DFT results

compound  symmetry  system  method  remark  result  experimental value
V4SiC2  Cmcm, #63  -  DFT (r2SCAN)  -  shear modulus of elasticity 127 GPa; Young's modulus 324 GPa  -
Mg3La3AuIn2  P31m, #157  neutral v_La, 27-atom supercell, elemental reference states  DFT (PBEsol)  -  ΔEf 2.98 eV  -
SrAgSF  P4/nmm, #129  v_S, growth conditions giving the lowest defect formation energy  r2SCAN with HSE06 band edges  further charges may be stable; The perfect crystal gains by a distortion that a defect or a carrier set off in another calculation, so it is probably unstable at 0 K, and these numbers are for the undistorted form  formation energy at the VBM for charge state +2 -0.05 eV; formation energy at the VBM for charge state +1 0.87 eV; formation energy at the VBM for charge state 0 1.79 eV  -
Ti3GaC2  P63/mmc, #194  holes  HSE06 with spin–orbit coupling  -  thermopower at room temperature for a doping level of 1e+18 cm⁻³ 8 μV K⁻¹; thermopower at room temperature for a doping level of 1e+19 cm⁻³ 8 μV K⁻¹; thermopower at room temperature for a doping level of 1e+20 cm⁻³ 8 μV K⁻¹; thermopower at room temperature for a doping level of 1e+21 cm⁻³ 8 μV K⁻¹  -
GeBiGaTe4  R3m, #160  -  rev-vdW-DF2  -  a 4.227 Å; cell parameter along the c axis 40.21 Å; crystallographic density Dx 6.900 g cm⁻³; average distance from each atom to its closest neighbor 2.941 Å; mean spacing of neighbouring layers 13.40 Å  -
CsCrP2Se7  C2, #5  -  r2SCAN+rVV10  -  total magnetic moment per atom 0.00 μB/atom  -
ScSbS3  P21/m, #11  -  r2SCAN+rVV10  -  average volume per atom 23.2 Å³/atom  -
K3Pr2AcS6  C2/m, #12  -  r2SCAN+rVV10 shifted to the HSE06 gap  -  long-wavelength refractive index 2.14; ε_inf 4.57; n at 589 nm 2.24; long-wavelength refractive-index anisotropy 0.109; birefringence at 589 nm 0.135; Abbe number (νd) 15  -
C16H19FO  P21  -  r2SCAN+rVV10  -  average volume per atom 8.2 Å³/atom  -
Ba2Sn0.111Zr0.889O4  I4/mmm, #139  random solid solution  DFT (r2SCAN)  -  E_f -3.30 eV per atom  -
BaCo2(PO4)2  R-3, #148  -  r2SCAN+U  -  maximum phonon frequency 1167 cm⁻¹; average phonon frequency 447 cm⁻¹; Debye temperature θD from the average phonon frequency 857 K; widest phononic band gap 299 cm⁻¹; zero-point energy 83.1 meV per atom; heat capacity per unit mass at constant volume and 298 K 0.501 kJ/(kg K)  -
β-Al0.25Ga1.75O3–β-Al0.75In0.5Ga0.75O3 heterointerface, pseudomorphic on β-Al0.75In0.5Ga0.75O3(010)  -  -  a dielectric-dependent hybrid with spin–orbit coupling  -  conduction band discontinuity ΔEc (positive if higher in β-Al0.75In0.5Ga0.75O3) -0.159 eV; calculated band gap of β-Al0.25Ga1.75O3 5.06 eV; calculated band gap of β-Al0.75In0.5Ga0.75O3 4.95 eV  -
LaNiZn  P-62m, #189  -  DFT (r2SCAN)  -  high-energy cut-off of the phonon spectrum 25 meV  -
La2Bi7O14  P1, #1  -  hybrid DFT (HSE06)  -  calculated band gap 1.13 eV  -
Fm-3m NbN(100)/Cmce Ba2PdF6(100)  -  -  r2SCAN+rVV10  -  minimum interfacial distance 2.11 Å; potential step due to the interface dipole -1.63 eV  -
Mg2La3In  P4/mmm, #123  -  DFT (PBEsol)  -  frequency of the lowest Γ-point optical mode (negative values denote imaginary frequencies) 53.43 cm⁻¹; phonon-limited in-plane resistivity ρab at room temperature 98.40 μΩ cm; phonon-induced electrical resistivity in the c direction at room temperature 88.57 μΩ cm; λep 0.840; electron MFP at room temperature 2.060 nm  -
Fe3Ni2  Immm, #71  -  DFT (r2SCAN)  -  plasma frequency 6.48 eV; root mean square (RMS) electron velocity on the Fermi surface 5.32 ×10⁵ m/s; figure of merit ρ0λ 9.11 ×10⁻¹⁶ Ω m²; minimum plasma frequency 6.32 eV; maximum plasma frequency 6.74 eV; figure of merit ρλ along the optimal transport axis 7.75 ×10⁻¹⁶ Ω m²  -
Cu2ICl3  Pm  -  r2SCAN+rVV10  -  hull distance 26 meV per atom; atomization energy per atom 2.90 eV per atom; crystallographic density Dx 4.13 g cm⁻³; formation energy E_f calculated with spin–orbit coupling (SOC) -0.618 eV per atom  -
NbCo2CdP3  P21/m, #11  -  r2SCAN+rVV10  -  total magnetic moment per atom 0.00 μB/atom  -
SrCu2O3  Cmmm, #65  -  DFT (r2SCAN)  -  shear modulus of elasticity 52.2 GPa; Young's modulus 135 GPa; Poisson's ratio 0.29; crystallographic density Dx 5.51 g cm⁻³; bulk modulus under hydrostatic loading 89.6 GPa; elastic anisotropy index Aᵁ 3.3  -
a-IGTO (In:Ga:Sn = 71:23:6)  -  -  r2SCAN+rVV10  a learned potential made the glass; this method failed its lab check; its conductivities tend to be low  Allen-Feldman thermal conductivity at room temperature 0.790 W/m-K; thermal diffusivity κ/(ρc) at room temperature 0.314 mm²/s  -
Ca2OTe  P4/nmm, #129  -  DFT (r2SCAN)  -  in-plane (ab) electron effective mass 0.27 m_0; electron effective mass along the c axis 1.4 m_0  -
Tb7MnBr12  R-3  -  r2SCAN+rVV10  -  effective mass of electrons 6.40 m_0  -
Ta3Pt2Ni  P21/m, #11  -  DFT (r2SCAN)  -  average volume per atom 16.2 Å³/atom  -
InAl2PAs2  I-4m2  at 2 GPa  DFT (r2SCAN)  -  frequency of the lowest Γ-point optical mode (negative values denote imaginary frequencies) 67.67 cm⁻¹; average lattice thermal conductivity at room temperature 22.37 W/m-K; lattice thermal conductivity perpendicular to the c axis at room temperature 26.12 W/m-K; mean κ_lat of the monoisotopic crystal at room temperature 22.41 W/m-K  -
Hf3NbMn4  Pmmm, #47  -  DFT (r2SCAN)  -  (ρλ)_max (worst transport axis) 15.0 ×10⁻¹⁶ Ω m²; transport spin polarisation 20 %  -
Sc5Co2Al4  Pbam, #55  -  DFT (r2SCAN)  -  average volume per atom 17.8 Å³/atom  -
cubic spinel cadmium indium oxide  -  -  DFT (r2SCAN)  -  electron effective mass for density of states calculations 0.20 m_0; effective conduction band density of states (300 K) 2.3e+18 per cm³; energy separation to the next conduction band 4.14 eV; effective mass (holes) 5.4 m_0; effective hole mass for density of states calculations 27 m_0; VB effective density of states at room temperature 3.5e+21 per cm³  -
Rb2K3US6  C2/m, #12  -  hybrid DFT (HSE06)  -  calculated band gap 0.14 eV  -
InAlO3  Pnma, #62  holes  r2SCAN with spin–orbit coupling  -  maximum PF/τ at room temperature 21 ×10¹⁰ W/(m K² s); maximum PF/τ at 600 K 34 ×10¹⁰ W/(m K² s); maximum PF/τ at 900 K 37 ×10¹⁰ W/(m K² s)  -
alpha-diarsenic tritelluride  C2/m, #12  -  r2SCAN+rVV10  -  shear modulus of elasticity 18.4 GPa; Young's modulus 44.7 GPa; Poisson's ratio 0.22; crystallographic density Dx 6.04 g cm⁻³; bulk modulus under hydrostatic loading 23.5 GPa; elastic anisotropy index Aᵁ 2.1  density 6.25 g/cm³ (monoclinic), bulk modulus 24 GPa (powder, high-pressure X-ray diffraction)
Li2CdSnBr6  R3, #146  biaxially strained by -0.75% in the (10-10) plane  DFT (r2SCAN)  -  strain energy 0.378 meV per atom; mean biaxial stress (tension positive) -0.295 GPa  -